Simulation summary

monoclinic V3ZnO8 in Cm, #8 by HSE06 -> calculated least direct gap 1.91 eV
C5H9N9 in P21/m by r2SCAN+rVV10 -> calculated least direct gap 3.58 eV
trigonal Tc2CaBa3N6 in P-3m1, #164 by HSE06 -> calculated least direct gap 2.07 eV, calculated band gap with spin-orbit coupling 1.98 eV
Ba3MgSi2O8 in P-3m1 by HSE06 -> calculated least direct gap 6.74 eV
Ba2Cu(OH)6 in P21/c by HSE06 -> calculated least direct gap 4.38 eV
orthorhombic HgCuTeCl in Pbam, #55 by r2SCAN+rVV10 -> calculated least direct gap 0.34 eV, calculated band gap with spin-orbit coupling 0.37 eV
SnNbF7 in P21/m by GW (G₀W₀@r2SCAN) -> calculated least direct gap 6.12 eV, quasiparticle weight at valence top 0.80, quasiparticle weight at conduction bottom 0.79, calculated band gap with spin-orbit coupling 6.03 eV, calculated least direct gap with spin-orbit coupling 6.11 eV
tetragonal V2Mn2BaO8 in I41/acd, #142 by r2SCAN+U -> calculated least direct gap 2.53 eV
AgBr in F-43m by HSE06 -> calculated least direct gap 2.42 eV [experiment: AgBr (phase not stated): smallest direct gap = 4.44 eV (4.2 K, exciton peak plus binding energy, optical absorption)]
tetragonal TaAcS4 in I41/amd, #141 by HSE06 -> calculated least direct gap 2.73 eV, calculated band gap with spin-orbit coupling 2.68 eV, calculated least direct gap with spin-orbit coupling 2.74 eV
monoclinic V4Ni2O9 in Cc, #9 by HSE06 -> calculated least direct gap 1.99 eV, density 5.23 g/cm³, energy above competing phases 26 meV/atom
CuC2N8·H2O in C2/c by HSE06 -> calculated least direct gap 4.40 eV
trigonal InCaNaBr6 in P-31c, #163 by HSE06 -> calculated least direct gap 3.77 eV, calculated band gap with spin-orbit coupling 3.69 eV
cubic ordered Hg0.25Cd0.75Te in P-43m, #215 by HSE06 -> calculated least direct gap 1.12 eV, calculated band gap with spin-orbit coupling 0.82 eV, calculated least direct gap with spin-orbit coupling 0.82 eV [experiment: Hg0.25Cd0.75Te (alloy, F-43m): optical gap = 1.15 eV (film, electrodeposited as x = 0.72, annealed at 300 C with Hg loss, optical absorption)]
rhombohedral CuRb3S2 in R-3c, #167 by r2SCAN+rVV10 -> calculated least direct gap 2.26 eV
monoclinic Zn2AsPO7 in Cm, #8 by HSE06 -> calculated least direct gap 5.17 eV, calculated band gap with spin-orbit coupling 4.73 eV
triclinic C13H17N3OS in P-1, #2 by HSE06 -> calculated least direct gap 4.20 eV, calculated band gap with spin-orbit coupling 4.20 eV
trigonal MnCdTeO6 in P-31c, #163 by r2SCAN+U -> calculated least direct gap 2.64 eV, calculated band gap with spin-orbit coupling 2.58 eV
monoclinic CrCmO4Cl in C2/m, #12 by HSE06 -> calculated least direct gap 2.93 eV, calculated band gap with spin-orbit coupling 2.52 eV
monoclinic SnLi2Se3 in Cc, #9 by GW (G₀W₀@r2SCAN) -> calculated least direct gap 2.83 eV, quasiparticle weight at valence top 0.76, quasiparticle weight at conduction bottom 0.79, calculated band gap with spin-orbit coupling 2.76 eV, calculated least direct gap with spin-orbit coupling 2.76 eV
monoclinic Bi2Au2KCs3 in Pm, #6 by HSE06 -> calculated least direct gap 1.34 eV, calculated band gap with spin-orbit coupling 1.29 eV, calculated least direct gap with spin-orbit coupling 1.37 eV
Sr3YCrO6 in R-3c by HSE06 -> calculated least direct gap 4.72 eV
monoclinic MgPb2O2Cl2 in C2/m, #12 by HSE06 -> calculated least direct gap 3.74 eV, calculated band gap with spin-orbit coupling 3.49 eV, calculated least direct gap with spin-orbit coupling 3.58 eV
CsRbRhF6 in P3m1 by HSE06 -> calculated least direct gap 2.40 eV
monoclinic VO2F in Cc, #9 by GW (G₀W₀@r2SCAN) -> calculated least direct gap 3.25 eV, quasiparticle weight at valence top 0.70, quasiparticle weight at conduction bottom 0.71
orthorhombic N2H8SO4 in Pnma, #62 by HSE06 -> calculated least direct gap 7.15 eV, calculated band gap with spin-orbit coupling 7.14 eV
tetragonal In2BaSe4 in I422, #97 by HSE06 -> calculated least direct gap 2.88 eV, calculated band gap with spin-orbit coupling 2.71 eV, calculated least direct gap with spin-orbit coupling 2.72 eV [experiment: In2BaSe4 (Fddd): band gap = 2.62 eV (single crystal, 11 K, optical energy gap)]
tetragonal BaH2O in P4/nmm, #129 by HSE06 -> calculated least direct gap 3.94 eV, calculated band gap with spin-orbit coupling 3.94 eV
Rb2PbP4O12 in I-4 by HSE06 -> calculated least direct gap 6.81 eV, calculated band gap with spin-orbit coupling 5.62 eV, calculated least direct gap with spin-orbit coupling 5.65 eV
orthorhombic Pd2KF5 in Pnma, #62 by HSE06 -> calculated least direct gap 2.76 eV
orthorhombic Be3TeSe2 in Imm2, #44 by r2SCAN+rVV10 -> calculated least direct gap 2.41 eV
LiTlSrO3 in P21/m by HSE06 -> calculated least direct gap 2.70 eV, calculated band gap with spin-orbit coupling 2.48 eV, calculated least direct gap with spin-orbit coupling 2.70 eV